Simulation summary

formula, space group, system, method, remark, result, lab value
ordered VSe1.75S0.25, "P3m1, no. 156", magnetic moments reversed on every other (0001) plane, rVV10, -, mean atomic volume 21 Å³ per atom, -
Y2Mg17, "R-3m, no. 166", -, r²SCAN, -, modulus of rigidity 31.1 GPa; Young modulus 74.7 GPa; Poisson's ratio 0.20; density 2.16 g/cm3; bulk modulus of elasticity 41.2 GPa; universal anisotropy index (5G_V/G_R + K_V/K_R − 6) 0.05, -
Y3Rh2Au, P4/mmm, -, PET-OMat-S (machine-learned potential), -, minimum optical phonon frequency ω_min at the Γ point (imaginary modes negative) 50.90 cm-1, -
ScNbCo2, P4/mmm, -, r2SCAN with spin–orbit coupling, -, orbital magnetic moment of scandium with spins along c -0.004 Bohr magnetons; orbital magnetic moment of niobium with spins along c 0.003 Bohr magnetons; orbital magnetic moment of cobalt with spins along c 0.048 Bohr magnetons; orbital moment μ_L of Co for spins parallel to the a axis 0.048 Bohr magnetons, -
Cr3RhTe8, "R-3m, no. 166", -, r2SCAN with spin–orbit coupling, -, magnetic anisotropy constant K 0.055 MJ/m³; anisotropy energy E_ani 0.036 meV per magnetic atom; magnetic polarization J (spin only) 0.29 T, -
Ag2SnV3S6, "P-62m, no. 189", -, r²SCAN, -, V quadrupolar coupling magnitude 4.87 MHz; highest V NQR frequency 1.04 MHz, -
YCuTeS, "P21/c, no. 14", "H_{i} center, at the chemical potential limit most favorable to the defect", r2SCAN with HSE06 band edges, -, defect formation energy E^f for a mid-gap Fermi level 1.80 eV, -
KCdSb, "P4/nmm, no. 129", Cd_{K} center, HSE, -, E(0/+) - E_VBM 0.35 eV; donor ionization energy (0/+) 0.03 eV, -
RuBr2Cl2, "Cmmm, no. 65", -, r2SCAN+rVV10, -, electric field gradient V_zz at Ru 4.98 ×10²¹ V/m²; asymmetry parameter of the electric field gradient at Ru 0.39; Ru quadrupolar coupling magnitude 55.4 MHz; highest Ru NQR frequency 16.2 MHz; electric field gradient V_zz at Br -39.4 ×10²¹ V/m²; asymmetry parameter of the electric field gradient at Br 0.29, -
C2ClNO, "P-1, no. 2", -, HSE06+D3(BJ), -, mean atomic volume 18 Å³ per atom, -
Pb5CuBr12, "C2/m, no. 12", -, r2SCAN+U+rVV10, -, saturation magnetisation μ_0M_s 0.019 T, -
V5W2Mo, "I4/mmm, no. 139", -, r²SCAN, -, elastic constant C11 277 GPa; elastic constant C12 214 GPa; elastic constant C13 160 GPa; elastic constant C33 325 GPa; elastic constant C44 31.6 GPa; elastic constant C66 86.9 GPa, -
CaSnN2, "R-3m, no. 166", start: r²SCAN, G0W0 from r2SCAN, -, minimum direct gap from r²SCAN-based G₀W₀ 2.95 eV; difference between the direct and fundamental band gaps (G0W0 from r2SCAN) 0.00 eV, band gap 2.3 eV (UV-vis diffuse reflectance)
ScMoO4, "P2/c, no. 13", -, r²SCAN, without LO-TO splitting, highest Γ-point phonon frequency 804 cm-1, -
In2UCl6, "P21/c, no. 14", -, r2SCAN+U, -, mean Bader atomic volume of indium 32.1 Å^3; mean Bader atomic volume of uranium 18.9 Å^3; mean Bader atomic volume of chlorine 34.0 Å^3, -
BaAu2GeSeS3, P1, -, r2SCAN+rVV10, -, hole mass along an axis tilted 2° from [1−1−1] 0.31 m_e; hole mass along an axis tilted 5° from [01−1] 0.49 m_e; hole effective mass at 7° from the a axis 1.7 m_e, -